La2AgSi3 (Fmmm) was studied in DFT (r2SCAN), where its energy above hull equals 0.0 meV/atom, its cohesive energy equals 4.87 eV/atom, its states at Fermi level equals 0.27 per eV per atom, its unenhanced Sommerfeld coefficient equals 3.84 mJ/(mol K²) and its density equals 5.75 g/cm³.

ScTi2VO6 (P1) was studied in r²SCAN+U, where its isochoric heat capacity (50 K) equals 13 J/(mol K), its isochoric heat capacity (100 K) equals 59 J/(mol K), its isochoric heat capacity (200 K) equals 145 J/(mol K), its isochoric heat capacity (298 K) equals 189 J/(mol K), its isochoric heat capacity (600 K) equals 232 J/(mol K) and its isochoric heat capacity (1000 K) equals 243 J/(mol K).

ordered Ba0.5Sr0.5RhO3 (P3m1) (+3.6% (0001) biaxial strain) was studied in PBEsol+DMFT, where its electronic heat capacity coefficient γ equals 11.005 mJ/(mol K²).

Within PET-MAD, harmonic, on a structure that the potential relaxed and DFT didn't, SrSc2SiO6 (Pnma) is found to have a ratio of the lowest phonon gap's upper edge to its lower (1 if there is no gap) by a learned potential of 1.3, a zero-point energy by a learned potential of 74.3 meV per atom and a vibrational entropy at 298 K by a learned potential of 175 J/(mol K).

defect chalcopyrite CdGa2S4 (I-4) was studied in DFT (r2SCAN), where its isochoric heat capacity (50 K) equals 44.8 J/(mol K), its isochoric heat capacity (100 K) equals 89.6 J/(mol K), its isochoric heat capacity (200 K) equals 139.3 J/(mol K), its isochoric heat capacity (298 K) equals 156.8 J/(mol K), its isochoric heat capacity (600 K) equals 169.4 J/(mol K) and its isochoric heat capacity (1000 K) equals 172.9 J/(mol K). Experiment gives it a heat capacity of 162 J/(mol K) (300 K).

Ba4Ta2O9 (P63/m) was studied in DFT (r2SCAN), where its volume at 300 K equals 17.86 Å³/atom, its density at 300 K equals 6.54 g/cm³, its static bulk modulus equals 81 GPa, its bulk modulus at 0 K equals 80 GPa, its bulk modulus at 300 K equals 78 GPa and its heat capacity at constant pressure at 300 K equals 310 J/(mol K). As measured, Ba4Ta2O9 (P63/m) has a volume of 17.83 Å³/atom (diffraction).

Within a learned potential, harmonic, on a structure that the potential relaxed and DFT didn't, KPN2 (I-42d) is found to have a ratio of the lowest phonon gap's upper edge to its lower (1 if there is no gap) by a learned potential of 1.35, a zero-point energy by a learned potential of 91.3 meV per atom and a vibrational entropy at 298 K by a learned potential of 64.4 J/(mol K).

Within DFT (r2SCAN), Sr2Ag6Zn3 (R-3c) is found to have an energy above hull of 0.0 meV/atom, a cohesive energy of 2.52 eV/atom, a states at Fermi level of 0.41 per eV per atom, an unenhanced Sommerfeld coefficient of 10.6 mJ/(mol K²) and a density of 7.37 g/cm³.

ScTiCo2 (Fm-3m) was studied in PBEsol+DMFT, where its electronic heat capacity coefficient γ equals 16.372 mJ/(mol K²).

YSc2Rh3 (P4/mmm) was studied in DFT (r2SCAN), where its energy above hull equals 25 meV/atom, its cohesive energy equals 5.73 eV/atom, its states at Fermi level equals 0.35 per eV per atom, its unenhanced Sommerfeld coefficient equals 4.98 mJ/(mol K²) and its density equals 7.65 g/cm³.

LaPt5Ga2 (Immm) was studied in DFT (r2SCAN), where its energy above hull equals 59 meV/atom, its cohesive energy equals 5.61 eV/atom, its states at Fermi level equals 0.43 per eV per atom, its unenhanced Sommerfeld coefficient equals 8.00 mJ/(mol K²), its density equals 14.7 g/cm³ and its formation energy with spin-orbit coupling equals -0.820 eV/atom.

K3ReO2(CN)4 (P-1) was studied in DFT (r2SCAN), where its isochoric heat capacity (50 K) equals 84 J/(mol K), its isochoric heat capacity (100 K) equals 158 J/(mol K), its isochoric heat capacity (200 K) equals 235 J/(mol K), its isochoric heat capacity (298 K) equals 269 J/(mol K), its isochoric heat capacity (600 K) equals 307 J/(mol K) and its isochoric heat capacity (1000 K) equals 326 J/(mol K).

Within DFT (r2SCAN), CoPt2 (I4/mmm) is found to have an energy above hull of 0.0 meV/atom, a cohesive energy of 5.52 eV/atom, a states at Fermi level of 0.63 per eV per atom, an unenhanced Sommerfeld coefficient of 4.44 mJ/(mol K²), a density of 17.73 g/cm³ and a formation energy with spin-orbit coupling of -0.135 eV/atom.

half-Heusler ScPtSb was studied in PET-OMAD-S (machine-learned potential), where its mean linear thermal expansion coefficient at 300 K equals 8.532 10⁻⁶/K, its mean Grüneisen parameter at 300 K equals 1.539, its heat capacity at constant pressure at 300 K equals 71.79 J/(mol K) and its entropy at 298.15 K equals 105.45 J/(mol K).

Within PET-OMat, harmonic, on a structure that the potential relaxed and DFT didn't, Ni2Ir2S5 (I-4) is found to have a ratio of the lowest phonon gap's upper edge to its lower (1 if there is no gap) by a learned potential of 1.05, a zero-point energy by a learned potential of 44.0 meV per atom and a vibrational entropy at 298 K by a learned potential of 237.6 J/(mol K).

ZnMnSi2O6 (C2/c) was studied in r²SCAN+U, where its vibrational entropy (50 K) equals 10 J/(mol K), its vibrational entropy (100 K) equals 40 J/(mol K), its vibrational entropy (200 K) equals 108 J/(mol K), its vibrational entropy (298 K) equals 167 J/(mol K), its vibrational entropy (600 K) equals 305 J/(mol K) and its vibrational entropy (1000 K) equals 422 J/(mol K).